Computed values

CmPN3 in No. 4 / r²SCAN / E_form: -0.85 eV atom⁻¹
MoFeIr2 in No. 139 / r²SCAN / DOS at the Fermi level: 0.60 per eV per atom
MnAlF5 in No. 15 / r2SCAN+U / specific heat capacity at constant volume c_V (T = 298 K): 0.790 J g⁻¹ K⁻¹
Y2Ag2Zn in No. 127 / r²SCAN (remark: metallic, and in good metals electrons carry most of the heat) / ratio of bulk to shear moduli (K/G): 5.25 / compressional wave velocity: 3.63 km/s / speed of sound (transverse waves): 1.41 km/s / average sound velocity: 1.60 km/s / Debye temperature: 168 K / κ_ph,min: 0.45 W/(m·K)
CaCuVO4F in No. 15 / r²SCAN / maximum magnetic moment on an individual atom: 0.71 μB / magnetic polarization J: 0.00 T / energy gain of the FM state over the most stable alternative spin configuration: -20 meV per magnetic atom
SmOF in R-3m, interstitial F / r2SCAN with HSE06 band edges (remark: 4f levels left out) / (+1/−1) transition level above the valence band: 1.40 eV / (+1/−1) transition level below the conduction band: 4.84 eV
Ni2AlTe in No. 129 / r2SCAN+rVV10 / E_form: -0.39 eV atom⁻¹
tetragonal ZrGeO4(001)/tetragonal HfGeO4(001) / r2SCAN+rVV10 / work per unit area to separate the interface into two free surfaces: 2.83 J/m^2 / minimum atom–atom distance between film and substrate: 2.25 Å / interfacial dipole shift: -0.18 eV
Ru2CuAl3 in No. 65 / HSE / V/N: 13.1 Å³/atom
Ti9C2O4 in No. 165 / r²SCAN / EFG tensor eigenvalue V_zz for C: 0.13 ×10²¹ V/m² / η_Q(C): 0.00
Au3Ag3Al2 in No. 189, Au-site Hg (Hg_Au), 1 of 9 replaced / r²SCAN / density of electronic states g(E) within roughly 0.4 eV on either side of the Fermi level: 0.219 states/eV per atom
CoIn in No. 191 / r²SCAN (remark: metallic, and in good metals electrons carry most of the heat) / ratio of bulk to shear moduli (K/G): 2.16 / compressional wave velocity: 4.49 km/s / speed of sound (transverse waves): 2.40 km/s / average sound velocity: 2.69 km/s / Debye temperature: 306 K / κ_ph,min: 0.76 W/(m·K)
germanium (Ge) in No. 55 / GGA-PBEsol / V/N: 23.7 Å³/atom; vs measured: Ge (Fd-3m): volume = 22.63 Å³/atom (diffraction)
Ba3CeAl2O8 in No. 164 / r²SCAN / EFG tensor eigenvalue V_zz for Ce: -11.6 ×10²¹ V/m² / η_Q(Ce): 0.00 / EFG tensor eigenvalue V_zz for Al: -2.90 ×10²¹ V/m² / η_Q(Al): 0.00 / absolute value of the nuclear quadrupole coupling constant of aluminum: 10.3 MHz / highest ν_NQR(Al): 3.08 MHz
Ni2PdPt2 in C2/m / r²SCAN / second-order elastic constant C11: 278 GPa / second-order elastic constant C12: 191 GPa / second-order elastic constant C13: 146 GPa / second-order elastic constant C22: 287 GPa / second-order elastic constant C23: 162 GPa / second-order elastic constant C33: 354 GPa
Ca2Ag3 in Cmce / r²SCAN / V/N: 24.5 Å³/atom
hexagonal tungsten carbide in No. 187 / SG4 / density of electronic states g(E) within roughly 0.4 eV on either side of the Fermi level: 0.162 states/eV per atom
KTiPSe5 in No. 12, electron carriers / r2SCAN+SOC (remark: The undoped crystal's own electrons and holes change the coefficient by 10 μV/K or more up to 10¹⁹ per cm³ at 900 K, and the second set's often at heavier doping and lower temperature too. Those values hang on the gap, and on giving electrons and holes the same relaxation time. r2SCAN usually makes a gap too narrow. HSE06 gives these bands a gap of 1.63 eV) / thermopower S with 1e+18 carriers/cm³ at 900 K: -322 uV/K / thermopower S with 1e+19 carriers/cm³ at 900 K: -491 uV/K / thermopower S with 1e+20 carriers/cm³ at 900 K: -304 uV/K / thermopower S with 1e+21 carriers/cm³ at 900 K: -100 uV/K
CrNb3S6 in P6322 / r²SCAN / EFG tensor eigenvalue V_zz for Cr: -2.19 ×10²¹ V/m² / η_Q(Cr): 0.00 / absolute value of the nuclear quadrupole coupling constant of chromium: 7.94 MHz / highest ν_NQR(Cr): 3.97 MHz / EFG tensor eigenvalue V_zz for S: 3.64 ×10²¹ V/m² / η_Q(S): 0.22
CaZnGa6 in No. 123 / r²SCAN / Ca 3d partial density of states at the Fermi level per eV per Ca atom: 0.17 / Zn 3d partial density of states at the Fermi level per eV per Zn atom: 0.008 / Ga 4s partial density of states at the Fermi level per eV per Ga atom: 0.055 / Ga 4p partial density of states at the Fermi level per eV per Ga atom: 0.19
ScZrAu2Zn2 in P-3m1 / r²SCAN / plasma frequency ω_p: 4.67 eV / Fermi-surface rms average of v_F: 5.23 ×10⁵ m/s / resistivity–mean free path product (ρλ): 12.7 ×10⁻¹⁶ Ω m² / ħω_p,min: 4.16 eV / plasma frequency along the direction where it is highest: 5.56 eV / ρλ product along the best axis: 8.91 ×10⁻¹⁶ Ω m²
CaPb2BiAuS5 in Cm / HSE / calculated smallest direct gap: 1.80 eV
DyIrGe2 in No. 71 / r²SCAN / second-order elastic constant C44: 71.6 GPa / second-order elastic constant C55: 38.9 GPa / second-order elastic constant C66: 62.5 GPa
Ca8La8Fe8Sn7GeO48 in No. 1 / r2SCAN+U / modulus of rigidity: 82 GPa / elastic modulus: 213 GPa
MnSnRuO6 in No. 102 / r2SCAN+U / fractional change in magnetic moment per fractional change in volume: 1.39 / incompressibility K: 208 GPa
LiRhS2 in No. 164, temperature: 600 K / r²SCAN / cubic anharmonicity of the forces at classical thermal amplitudes as a percentage of the harmonic term: 24 / % of heat-carrying phonon scattering from 4ph processes: 21 / 100 × κ_C/(κ_P + κ_C): 5
cubic SrHfO3 in Pm-3m, at 10 GPa / TPSSh / calculated VBM–CBM gap: 4.82 eV; vs measured: SrHfO3 (cubic perovskite, Pm-3m) at ambient pressure: band gap = 6.1 eV
bismuth tetroxide (BiO2) in No. 160 / r²SCAN / calculated SOC-corrected band gap: 0.00 eV; vs measured: BiO2 (monoclinic, C2/c): optical gap = 2.0 eV (powder, UV-Vis diffuse reflectance)
SnMoO2 in No. 13 / r2SCAN+U / fractional change in magnetic moment per fractional change in volume: 0.34 / incompressibility K: 119 GPa
Na2LiVS4 in No. 31 / r²SCAN / energy above the convex hull: 33 meV atom⁻¹ / E_coh: 3.75 eV atom⁻¹ / volumetric mass density: 2.14 g/cm^3
Ti2VMn2C2 in No. 139, (110) slab / r²SCAN / vacuum work function: 4.41 eV
K7NbP4 in Pmn21 / r2SCAN+rVV10 / average electron effective mass: 3.70 m₀